Values from experiment

Q: What conventional cell volume has been measured for CuC5O5N3H5 (Pnma, 76 atoms per cell, 173 K, diffraction)?
A: 775 Å³.

Task: give the experimental result for SiO2 (β-quartz, P6222, Z = 3).
Answer: conventional cell volume 119.6 Å³